Calculations on tetragonal LuCrO₄ (I4₁22) with r²SCAN+U yield a calculated band gap of 0.38 eV. With HSE06, we obtain for ZrTiO4 (Cmcm) a calculated band gap of 4.92 eV. Experiment gives ZrTiO4 (alloy, Pbcn) a band gap of 3.65 eV (diffuse reflectance at room temperature). Calculations on monoclinic sodium stannate (C2/m) with HSE06 yield a calculated band gap of 4.39 eV. In experiments on Na2SnO3 (C2/c), the band gap is 4.2 eV (powder, diffuse reflectance at room temperature). With GLLB-SC, we obtain for pyrite-type tin dioxide (Pa3̄) (uniaxial strain ε = +0.5% along [111]) a calculated band gap of 2.92 eV. As measured, unstrained SnO2 (P42/mnm) has a band gap of 3.5 eV (approximate). With HSE06+D3(BJ), we obtain for As2Se3 (C2/m) (-0.5% uniaxial strain along [010]) a calculated band gap of 1.00 eV. Experimentally, unstrained As2Se3 (amorphous) has an optical gap of 1.73 eV (optical absorption and reflectivity). Calculations on trigonal RbNiCoCl₆ (P312) with HSE06 yield a calculated band gap of 3.25 eV. With HSE06, we obtain for cubic Cs₂RbGdF₆ (Fm3̄m) a calculated band gap of 7.83 eV. Calculations on orthorhombic Zr₂Se₂BrCl (Pmm2) with HSE06 yield a calculated band gap of 0.00 eV. With HSE06, we obtain for orthorhombic Ba₂MnHfSe₅ (Cmc2₁) a calculated band gap of 1.46 eV. Calculations on YFe(AsO4)2 (I-4m2) with HSE06 yield a calculated band gap of 3.52 eV. With r²SCAN, we obtain for orthorhombic CaLaPd₁₀ (Pmmm) a calculated band gap of 0.00 eV. Calculations on orthorhombic InAl₄PAs₄ (Imm2) with HSE06 yield a calculated band gap of 1.98 eV. With LDA, we obtain for tetragonal Mn₂FeGa₃ (P4/mmm) a calculated band gap of 0.00 eV. With HSE06, we obtain for monoclinic BaInCl₃ (P2₁/m) a calculated band gap of 4.05 eV. With HSE06, we obtain for wurtzite boron phosphide a calculated band gap of 1.71 eV. Measurements on BP (zinc blende, F-43m) find a band gap of 2.0 eV. Calculations on a monoclinic Au₃Sn₂Ge₂(001) slab (C2/m) (d_slab = 12.5 Å) with PBEsol yield a calculated band gap of 0.00 eV.